According to r2SCAN, a randomly substituted solid solution of (Y₀.₃₇₅In₀.₆₂₅)₂O₃ in Ia-3 has a mean nearest neighbour distances (Y–O) of 2.27 Å and a mean nearest neighbour distances (In–O) of 2.20 Å.
According to r2SCAN, orthorhombic Sc₃Co₂Ge₃ in Cmcm has a largest spin moment within a sphere of 1.07 μB and a best other order less best altermagnet of -24 meV per magnetic atom.
At the PBEsol level, the neutral barium vacancy (next to 3 I, 1 Pd and 2 Se) in monoclinic Ba₄PdSeI₂ in P2/m (pure-element reservoirs, 32-atom supercell) shows a formation energy of 1.28 eV.
According to r2SCAN, hexagonal Mg₂Sn₃O₈ in P6₃mc (at a temperature of 300 K) has a lattice thermal conductivity of 12 W/(m K), an isotopically pure lattice thermal conductivity of 12 W/(m K), a lattice thermal conductivity in 100 nm grains of 6.2 W/(m K), a lattice thermal diffusivity of 4.7 mm²/s, an isochoric heat capacity of 2.55 MJ/(m³ K) and a heat capacity weighted anharmonic linewidth percent of frequency of 1.3.
According to r2SCAN+rVV10, the (110) surface of orthorhombic InS in Pnnm has a surface energy of 0.66 J/m².
At the r2SCAN+U level, Ca2MnAsO6 in P21/m shows a largest spin moment within a sphere of 3.25 μB and a best other order less best altermagnet of -5.0 meV per magnetic atom.
At the r2SCAN level, NaTb(SO4)2·H2O in P3121 shows an electrons per atom (filled shells, Tb 5d) of 1.2, a band centre from the valence band top (filled shells, Tb 5d) of -3.84 eV, an electrons per atom (filled shells, H 1s) of 0.3, a band centre from the valence band top (filled shells, H 1s) of -6.59 eV, an electrons per atom (filled shells, S 3p) of 1.2 and a band centre from the valence band top (filled shells, S 3p) of -5.97 eV.
According to RPA, SrGeO3 in Pm-3m (on the r2SCAN structure) has a bulk modulus of 209 GPa. When it is measured, the bulk modulus is 194 GPa (powder X-ray diffraction in a diamond anvil cell).
At the r2SCAN level, tetragonal Sc₂MgRh₄Ga in P4/mmm shows a permittivity at 633 nm (ε1) of -6.8 and a permittivity at 633 nm (ε2) of 16.
At the r2SCAN level, the Mössbauer signal from 237Np nuclei in monoclinic CoIn₂NpO₈ in C2/m shows an isomer shift against NpAl2 (Np) of -81 mm/s.
At the HSE06 level, CuSbS in Pnma shows a calculated least direct gap of 0.65 eV and a calculated band gap with spin-orbit coupling of 0.58 eV.
According to r2SCAN, hexagonal Sc₆CoIn₂ in P-62m has a colour CIELAB (L*) of 73, a colour CIELAB (a*) of 5, a colour CIELAB (b*) of 0.00 and a colour CIELAB (C*) of 5.